Task: estimate the PBE result for GdRu6SnB2 in P4/mmm.
Answer: formation energy -0.2 eV per atom

Q: What does HSE06 give for B₄P₄N₄Se₃ in No. 12?
A: The computed least direct gap is 2.98 eV.

Q: What does r2SCAN+U+rVV10 give for InFeBr₃ in No. 62?
A: The formation energy is -0.8 eV per atom.

Task: estimate the r²SCAN result for monoclinic Cu2GeS3 in Cc.
Answer: formation energy -0.4 eV per atom
Experimentally, it has a formation enthalpy of -226 kJ/mol (298 K, EMF).

Q: What does r2SCAN+U give for CoCs₂O₃ in No. 63?
A: The density is 4.61 g/cm³.

Q: What does DD-r2SCANH with spin-orbit coupling give for PdGeS3 in C2/m?
A: The excess of the least direct gap over the band gap by DD-r2SCANH is 0.28 eV.

Task: estimate the PBEsol+DMFT at 600 K with a fixed double counting result for PtCo₂Ti₂ in No. 63.
Answer: magnetic ions' share of the states at the poorer edge of the gap by DMFT, taken as 0 if there is no gap or a wide band sets it 0.0 %

Task: estimate the r²SCAN result for BaGa2Sb2O7 in R32.
Answer: density 4.84 g/cm³, energy above competing phases 6 meV/atom and cohesive energy 4.75 eV/atom

Q: What does PBEsol give for Ga₂Al₂Sr in No. 164?
A: The lowest optical phonon at the zone centre (negative if imaginary) is 95.72 cm⁻¹, the resistivity from phonons at 300 K (in the basal plane) is 23.19 μΩ cm, the resistivity from phonons at 300 K (along c) is 36.75 μΩ cm, the electron-phonon coupling constant λ is 0.565 and the electrons' mean free path at 300 K is 6.033 nm.

Q: What does r2SCAN+rVV10 give for VMnTe₂ in No. 164?
A: The mean electron effective mass is 1.53 electron masses.

Q: What does r²SCAN give for Ga₃SrLi in No. 166?
A: The net magnetic moment is 0.0 μB per atom.

Q: What does r2SCAN+rVV10 give for K₂CrCl₄ (potassium tetrachlorochromate(II)) in No. 12?
A: The formation energy is -1.9 eV per atom.
When K2CrCl4 (phase not stated) is measured, the formation enthalpy is -303.6 kcal/mol.

Task: estimate the HSE06 result for LiSrBi in P4/nmm.
Answer: net magnetic moment 0.0 μB per atom

Task: estimate the r²SCAN result for SnLa₃CN in No. 99.
Answer: density 5.86 g/cm³, cohesive energy 5.39 eV/atom and states at Fermi level 0.461 per eV per atom

Q: What does LDA give for a (101̄0)-oriented surface of Ta₂N (tantalum heminitride) in No. 164 (film 8.1 angstroms in thickness)?
A: The density of states within about 0.2 eV of the Fermi level is 0.642 states/eV per atom.

Task: estimate the r2SCAN+rVV10 result for C₄N₃Cl₇ in No. 146.
Answer: density 1.54 g/cm³ and cohesive energy 3.77 eV/atom

Task: estimate the r²SCAN result for ScBeB in P63/mmc.
Answer: density 3.09 g/cm³, energy above competing phases 136 meV/atom, cohesive energy 5.07 eV/atom and states at Fermi level 0.39 per eV per atom

Q: What does PBE+U give for Ba2CoSi2O7 in C2/c?
A: The computed least direct gap is 3.47 eV.

Q: What does PBE give for NiSc in No. 221?
A: The density is 5.41 g/cm³, the energy above competing phases is -60 meV/atom, the cohesive energy is 4.95 eV/atom and the states at Fermi level is 0.70 per eV per atom.

Q: What does LDA give for B2 MoTa (in the unit cell of WMo)?
A: The density of states within about 0.2 eV of the Fermi level is 0.505 states/eV per atom, the mean Fermi velocity is 9.314 10⁵ m/s, the shear modulus (Hill average) is 114.7 GPa, the Young's modulus (Hill average) is 306.7 GPa, the elastic constant C11 is 512.1 GPa and the elastic constant C12 is 212.6 GPa.

Task: estimate the r2SCAN+U result for CrFe₄Sr₃O₁₂ in No. 5.
Answer: largest atomic moment 3.66 μB, magnetisation 0.00 T and lead of parallel spins over the best other order -283 meV per magnetic atom

Task: estimate the r²SCAN result for PdLi₂F₄ in No. 14.
Answer: density 3.79 g/cm³, energy above competing phases 59 meV/atom and cohesive energy 3.90 eV/atom

Q: What does r²SCAN give for Zn₂Tm in No. 74?
A: The volume is 19 Å³ per atom.
As measured, it has a volume of 19.50 Å³/atom (diffraction).

Task: estimate the PET-OMat-S (machine-learned potential) result for a two-dimensional structure of SnNb₃Se₆S₂.
Answer: formation energy -0.7 eV per atom